YSc4Ni5 [P4/mmm, No. 123]
functional: r2SCAN meta-GGA
remark: metallic, and in good metals electrons carry most of the heat
Pugh's ductility index (B/G): 2.35
longitudinal sound velocity vL: 5.49 km s⁻¹
speed of sound (transverse waves): 2.86 km s⁻¹
Debye-averaged speed of sound: 3.20 km s⁻¹
Debye temperature TD: 376 K
minimum lattice thermal conductivity κ_min: 0.97 W/(m K)

Sr2Ca5Sn3N2 [Cmmm, No. 65]
functional: r2SCAN meta-GGA
remark: metallic, and in good metals electrons carry most of the heat
Pugh's ductility index (B/G): 1.28
longitudinal sound velocity vL: 4.81 km s⁻¹
speed of sound (transverse waves): 2.97 km s⁻¹
Debye-averaged speed of sound: 3.28 km s⁻¹
Debye temperature TD: 331 K
minimum lattice thermal conductivity κ_min: 0.69 W/(m K)

In2Bi [P63/mmc]
functional: r²SCAN+rVV10
remark: metallic, and in good metals electrons carry most of the heat
Pugh's ductility index (B/G): 4.11
longitudinal sound velocity vL: 2.63 km s⁻¹
speed of sound (transverse waves): 1.13 km s⁻¹
Debye-averaged speed of sound: 1.27 km s⁻¹
Debye temperature TD: 124 K
minimum lattice thermal conductivity κ_min: 0.29 W/(m K)
observed: Debye temperature = 92 K (single crystal, calorimetric, normal-state specific heat in 0.5 T)

Ti2W2C3 [C2/m, No. 12]
functional: r2SCAN meta-GGA
remark: metallic, and in good metals electrons carry most of the heat
Pugh's ductility index (B/G): 1.58
longitudinal sound velocity vL: 6.77 km s⁻¹
speed of sound (transverse waves): 3.97 km s⁻¹
Debye-averaged speed of sound: 4.40 km s⁻¹
Debye temperature TD: 584 K
minimum lattice thermal conductivity κ_min: 1.6 W/(m K)

Sc2Rh5InB2 [P4/mbm, No. 127]
functional: r2SCAN meta-GGA
remark: metallic, and in good metals electrons carry most of the heat
Pugh's ductility index (B/G): 2.11
longitudinal sound velocity vL: 6.05 km s⁻¹
speed of sound (transverse waves): 3.26 km s⁻¹
Debye-averaged speed of sound: 3.64 km s⁻¹
Debye temperature TD: 451 K
minimum lattice thermal conductivity κ_min: 1.2 W/(m K)

Ce3TiSb5 [P6_3/mcm, No. 193]
functional: r²SCAN+rVV10
remark: metallic, and in good metals electrons carry most of the heat
Pugh's ductility index (B/G): 1.66
longitudinal sound velocity vL: 3.96 km s⁻¹
speed of sound (transverse waves): 2.29 km s⁻¹
Debye-averaged speed of sound: 2.54 km s⁻¹
Debye temperature TD: 254 K
minimum lattice thermal conductivity κ_min: 0.53 W/(m K)

BaSrMo2O8 [I-4m2, No. 119]
functional: r2SCAN meta-GGA
Pugh's ductility index (B/G): 3.53
longitudinal sound velocity vL: 4.45 km s⁻¹
speed of sound (transverse waves): 2.02 km s⁻¹
Debye-averaged speed of sound: 2.27 km s⁻¹
Debye temperature TD: 258 K
minimum lattice thermal conductivity κ_min: 0.69 W/(m K)

Th2SbN2 [I4/mmm, No. 139]
functional: r2SCAN meta-GGA
remark: metallic, and in good metals electrons carry most of the heat
Pugh's ductility index (B/G): 2.06
longitudinal sound velocity vL: 3.76 km s⁻¹
speed of sound (transverse waves): 2.04 km s⁻¹
Debye-averaged speed of sound: 2.28 km s⁻¹
Debye temperature TD: 239 K
minimum lattice thermal conductivity κ_min: 0.54 W/(m K)

ordered Sr1.5Ca0.5Pt [C2/m, No. 12]
functional: r2SCAN meta-GGA
remark: metallic, and in good metals electrons carry most of the heat
Pugh's ductility index (B/G): 1.96
longitudinal sound velocity vL: 2.92 km s⁻¹
speed of sound (transverse waves): 1.61 km s⁻¹
Debye-averaged speed of sound: 1.80 km s⁻¹
Debye temperature TD: 164 K
minimum lattice thermal conductivity κ_min: 0.32 W/(m K)

YMn2Si2C [P4/mmm, No. 123]
functional: r2SCAN meta-GGA
remark: metallic, and in good metals electrons carry most of the heat
Pugh's ductility index (B/G): 1.30
longitudinal sound velocity vL: 6.84 km s⁻¹
speed of sound (transverse waves): 4.21 km s⁻¹
Debye-averaged speed of sound: 4.65 km s⁻¹
Debye temperature TD: 577 K
minimum lattice thermal conductivity κ_min: 1.5 W/(m K)

YRh5 [P6/mmm]
functional: r2SCAN meta-GGA
remark: metallic, and in good metals electrons carry most of the heat
Pugh's ductility index (B/G): 2.44
longitudinal sound velocity vL: 5.53 km s⁻¹
speed of sound (transverse waves): 2.84 km s⁻¹
Debye-averaged speed of sound: 3.18 km s⁻¹
Debye temperature TD: 371 K
minimum lattice thermal conductivity κ_min: 0.96 W/(m K)

NdAuAs2 [Pnma]
functional: r2SCAN meta-GGA
remark: metallic, and in good metals electrons carry most of the heat
Pugh's ductility index (B/G): 1.84
longitudinal sound velocity vL: 3.67 km s⁻¹
speed of sound (transverse waves): 2.06 km s⁻¹
Debye-averaged speed of sound: 2.29 km s⁻¹
Debye temperature TD: 244 K
minimum lattice thermal conductivity κ_min: 0.55 W/(m K)

KLa5V2O13 [C2/m, No. 12]
functional: r2SCAN meta-GGA
Pugh's ductility index (B/G): 2.56
longitudinal sound velocity vL: 5.38 km s⁻¹
speed of sound (transverse waves): 2.73 km s⁻¹
Debye-averaged speed of sound: 3.06 km s⁻¹
Debye temperature TD: 362 K
minimum lattice thermal conductivity κ_min: 0.96 W/(m K)

Be2PH [Pm, No. 6]
functional: r2SCAN meta-GGA
Pugh's ductility index (B/G): 1.28
longitudinal sound velocity vL: 9.14 km s⁻¹
speed of sound (transverse waves): 5.65 km s⁻¹
Debye-averaged speed of sound: 6.23 km s⁻¹
Debye temperature TD: 833 K
minimum lattice thermal conductivity κ_min: 2.3 W/(m K)

HfPtGa [P-62c, No. 190]
functional: r2SCAN meta-GGA
remark: metallic, and in good metals electrons carry most of the heat
Pugh's ductility index (B/G): 2.04
longitudinal sound velocity vL: 4.56 km s⁻¹
speed of sound (transverse waves): 2.48 km s⁻¹
Debye-averaged speed of sound: 2.77 km s⁻¹
Debye temperature TD: 319 K
minimum lattice thermal conductivity κ_min: 0.79 W/(m K)

HfNi7 [Fm-3m, No. 225]
functional: r2SCAN meta-GGA
remark: metallic, and in good metals electrons carry most of the heat
Pugh's ductility index (B/G): 2.29
longitudinal sound velocity vL: 5.46 km s⁻¹
speed of sound (transverse waves): 2.87 km s⁻¹
Debye-averaged speed of sound: 3.21 km s⁻¹
Debye temperature TD: 422 K
minimum lattice thermal conductivity κ_min: 1.2 W/(m K)